First-principles data

Ca6Zn2N in Fm-3m, on the lattice of Ca6Mg2N by r2SCAN (remark: doubtful) → N(E) within ~0.2 eV of EF 0.728 states/eV per atom
CuTlO2 in R-3m by LDA → N(E) within ~0.2 eV of EF 0.604 states/eV per atom, average Fermi velocity 1.536 10⁵ m/s
CuAgScY (110) in P4mm, 11.9 Å film by r2SCAN → N(E) within ~0.2 eV of EF 0.724 states/eV per atom
bcc Nb, +0.8% biaxial strain in the (110) plane by optB88-vdW → N(E) within ~0.2 eV of EF 1.617 states/eV per atom, average Fermi velocity 5.356 10⁵ m/s, elastic strain energy 0.263 meV per atom, mean in-plane stress σ∥ (positive = tensile) 0.515 GPa
GaPtCoSc in F-43m by PBEsol → N(E) within ~0.2 eV of EF 0.334 states/eV per atom, average Fermi velocity 4.996 10⁵ m/s, spin polarization around the Fermi energy 45.49 %, maximum local spin moment 0.993 μ_B
Al5Ag3 in Cm, -1% biaxial strain in the (001) plane by HSE06 → N(E) within ~0.2 eV of EF 0.211 states/eV per atom, elastic strain energy 1.570 meV per atom, mean in-plane stress σ∥ (positive = tensile) -1.325 GPa
BaLa in P-6m2 by BLYP → N(E) within ~0.2 eV of EF 1.956 states/eV per atom, polarization-averaged intraband plasma energy 2.980 eV, intraband plasma frequency ωp (E ∥ ab) 2.986 eV, ħω_p,c 2.967 eV, (ρλ)_avg over directions 15.90 10⁻¹⁶ Ω m², ρλ perpendicular to the c-axis 16.78 10⁻¹⁶ Ω m²
Y4Sb3S in Pmm2, +0.5% biaxial strain in the (100) plane by r2SCAN → N(E) within ~0.2 eV of EF 0.343 states/eV per atom, elastic strain energy 0.568 meV per atom, mean in-plane stress σ∥ (positive = tensile) 0.649 GPa
Co2BaSi in P63/mmc, -3.6% biaxial strain in the (0001) plane, other dimensions held by LDA → N(E) within ~0.2 eV of EF 1.084 states/eV per atom, maximum local spin moment 0.000 μ_B
Ta2W4Nb in R-3m by LDA (remark: doubtful: the average over energy may be far from the value at the Fermi level itself, and can even change the other way) → N(E) within ~0.2 eV of EF 0.554 states/eV per atom
AlAg2Ba (10-10) in P63/mmc, 7.9 Å film by r2SCAN (remark: doubtful) → N(E) within ~0.2 eV of EF 0.695 states/eV per atom
Al3Na4Ge in Pmm2 by MS0 → N(E) within ~0.2 eV of EF 0.339 states/eV per atom
ZnCu6Pd in P4/mmm by LDA (VWN) → N(E) within ~0.2 eV of EF 0.301 states/eV per atom
Mo2HfSiC4 in P3m1 by HSE06 → N(E) within ~0.2 eV of EF 0.160 states/eV per atom
Ag2AuPt in R-3m, -2.4% uniaxial strain along [0001] by r2SCAN → N(E) within ~0.2 eV of EF 0.328 states/eV per atom, average Fermi velocity 9.923 10⁵ m/s, uniaxial stress (tension positive) -3.693 GPa
AgZn3 in Cmmm, on the lattice of Cd3Ag by PBEsol → N(E) within ~0.2 eV of EF 0.335 states/eV per atom, average Fermi velocity 10.16 10⁵ m/s
Cu4ScMg in F-43m, +1% uniaxial strain along [111] by LDA → N(E) within ~0.2 eV of EF 0.522 states/eV per atom, elastic strain energy 0.839 meV per atom, uniaxial stress (tension positive) 1.833 GPa
Zn6AgPt in P-6m2 by PBEsol → N(E) within ~0.2 eV of EF 0.292 states/eV per atom
Rh3Zr in Pm-3m, on the lattice of TiRh3 by AM05 → N(E) within ~0.2 eV of EF 0.812 states/eV per atom, average Fermi velocity 4.726 10⁵ m/s
ordered In0.8Al0.2P0.4Sb0.6 in C2 by r2SCAN → N(E) within ~0.2 eV of EF 0.382 states/eV per atom
GaAuYMg in F-43m, -1% uniaxial strain along [110] by r2SCAN+SOC (remark: doubtful) → N(E) within ~0.2 eV of EF 0.316 states/eV per atom, average Fermi velocity 8.655 10⁵ m/s
NiRuBaGe2 in I-4m2 by revTPSS → N(E) within ~0.2 eV of EF 0.333 states/eV per atom
D019 Fe3Ga in P63/mmc, spins parallel by WC → N(E) within ~0.2 eV of EF 0.620 states/eV per atom, spin polarization around the Fermi energy -11.62 %, maximum local spin moment 2.218 μ_B [experimental value: Fe3Ga (Fm-3m): ordered moment = 2.5 μB (for Fe)]
Sc2Ni6B in Fm-3m, +1.6% uniaxial strain along [110] by r2SCAN → N(E) within ~0.2 eV of EF 0.627 states/eV per atom, elastic strain energy -0.607 meV per atom, uniaxial stress (tension positive) 0.165 GPa
Mg4RhPd2Ag in R-3m, -1.5% biaxial strain in the (11-20) plane by r2SCAN → N(E) within ~0.2 eV of EF 0.395 states/eV per atom, elastic strain energy 4.106 meV per atom, mean in-plane stress σ∥ (positive = tensile) -2.805 GPa
Ag4PtPd4 in I4/mmm by HSE06 → N(E) within ~0.2 eV of EF 0.352 states/eV per atom
AuLaAs in P3m1 by LDA → N(E) within ~0.2 eV of EF 0.652 states/eV per atom, average Fermi velocity 3.674 10⁵ m/s
WRu5Al4 in P4/mmm by HSEsol → N(E) within ~0.2 eV of EF 0.398 states/eV per atom
Cr5Ti in C2/m, -1.6% biaxial strain in the (010) plane by r2SCAN+rVV10 → N(E) within ~0.2 eV of EF 0.624 states/eV per atom
Ga4CoRuSc3 in P-6, -2.4% biaxial strain in the (0001) plane by MS0 → N(E) within ~0.2 eV of EF 0.525 states/eV per atom
W5Nb2 in R-3m by PBEsol → N(E) within ~0.2 eV of EF 0.396 states/eV per atom, Voigt–Reuss–Hill shear modulus 123.2 GPa, aggregate Young's modulus Y (VRH) 322.3 GPa, C11 441.0 GPa, C12 197.1 GPa, C13 205.6 GPa
Cu2FePd3 in P4/mmm by HSEsol → N(E) within ~0.2 eV of EF 0.206 states/eV per atom, spin polarization around the Fermi energy -15.26 %, maximum local spin moment 3.738 μ_B